PBEsol+DMFT gives Hf₂Ti₂N₃ (space group No. 12) a γel of 8.617 mJ/(mol K²).

PBEsol+DMFT predicts that CrMn2Co (space group Fm-3m) (+2.4% biaxial strain in the (110) plane) has a γel of 103.44 mJ/(mol K²).

PBEsol+DMFT predicts that VW₃ (space group No. 225) has a γel of 4.184 mJ/(mol K²).

PBEsol+DMFT predicts that Hf₄RhGa (space group No. 123) has a γel of 7.944 mJ/(mol K²).

PBEsol+DMFT predicts that MnFeGa (space group No. 107) has a γel of 10.818 mJ/(mol K²).

PBEsol+DMFT predicts that Ta₂WMoN₄ (space group No. 156) (pressurized to 8 GPa) has a γel of 5.800 mJ/(mol K²).

PBEsol+DMFT predicts that MgNbN₂ (space group No. 166) has a γel of 3.068 mJ/(mol K²).

PBEsol+DMFT gives Ti₃Ru₄Al (space group No. 139) a γel of 6.872 mJ/(mol K²).

PBEsol+DMFT gives the (0001) surface of C40 TiSi2 (space group P6222) (4.4 Å film) a γel of 7.734 mJ/(mol K²).

PBEsol+DMFT predicts that Rh₂PtNiAl₄ (space group No. 166) (applied [11̄00]–[0001] shear of +1.5%) has a γel of 10.896 mJ/(mol K²).

PBEsol+DMFT predicts that CoNiCu₄ (space group No. 123) has a γel of 37.656 mJ/(mol K²).

PBEsol+DMFT gives WIrCo₂ (space group No. 63) a γel of 13.768 mJ/(mol K²).

PBEsol+DMFT predicts that ZrRu₆Si₄ (space group No. 187) has a γel of 21.96 mJ/(mol K²).

PBEsol+DMFT predicts that Ta₂CrFeRu₂ (space group No. 12) ([100] axis strained uniaxially by +4.5%) has a γel of 27.780 mJ/(mol K²).

PBEsol+DMFT predicts that a La₃FeAl₃Si₂(101̄0) slab (space group No. 189) (d_slab = 6.1 Å) has a γel of 37.125 mJ/(mol K²).

PBEsol+DMFT gives Ti₃MoAl₂ (space group No. 65) a γel of 6.468 mJ/(mol K²).

PBEsol+DMFT predicts that MoP (space group No. 109) has a γel of 3.462 mJ/(mol K²). As measured, MoP (P-6m2) has a Sommerfeld coefficient of 2.38 mJ/(mol K²) (from the heat capacity, on a single crystal).

PBEsol+DMFT gives a Ru₂Pt₂NiAl₅(110) slab (space group No. 123) (d_slab = 4.3 Å) a γel of 14.38 mJ/(mol K²).

PBEsol+DMFT gives TiPt₂Al₄ (space group No. 166) (under biaxial strain of +1.5% in the (112̄0) plane) a γel of 21.266 mJ/(mol K²).

PBEsol+DMFT gives AlMoSiN (space group P63mc) a γel of 5.568 mJ/(mol K²).

PBEsol+DMFT gives VReFe₄ (space group No. 216) a γel of 55.908 mJ/(mol K²).

PBEsol+DMFT gives TaMo2 (space group Fd-3m) a γel of 9.015 mJ/(mol K²).

PBEsol+DMFT gives Sn3VN (space group C2/m) (remark: doubtful: the cells may differ in a second way, such as a distortion that only some of them made, so their differences needn't come from the stated change) a γel of 8.125 mJ/(mol K²).

PBEsol+DMFT gives Ti2Cu3Ag3 (space group P21/m) (2 + 2 superlattice) a γel of 19.784 mJ/(mol K²).

PBEsol+DMFT gives PdTe₂ (space group No. 164) a γel of 3.525 mJ/(mol K²). In the lab, it shows a Sommerfeld coefficient of 6 mJ/(mol K²) (from 0.4 to 3 K, from the normal state's heat capacity, on a single crystal).

PBEsol+DMFT predicts that V3FeAl2C2 (space group P3m1) (+1% biaxial strain in the (0001) plane) has a γel of 62.904 mJ/(mol K²).

PBEsol+DMFT gives Ti₂GaGe₃ (space group No. 38) (under biaxial strain of +2.4% in the (001) plane) a γel of 5.370 mJ/(mol K²).

PBEsol+DMFT gives TaTiV₂N₄ (space group No. 25) a γel of 15.344 mJ/(mol K²).

PBEsol+DMFT predicts that the (010) surface of RuSb (space group Pnma) (3.8 Å film) has a γel of 8.274 mJ/(mol K²).

PBEsol+DMFT predicts that MoFe₃B₄ (space group No. 2) has a γel of 59.664 mJ/(mol K²).

PBEsol+DMFT predicts that CoNi₄ (space group No. 12) has a γel of 87.55 mJ/(mol K²).

PBEsol+DMFT gives Y₃NiLi₂Al₃ (space group No. 189) a γel of 23.688 mJ/(mol K²).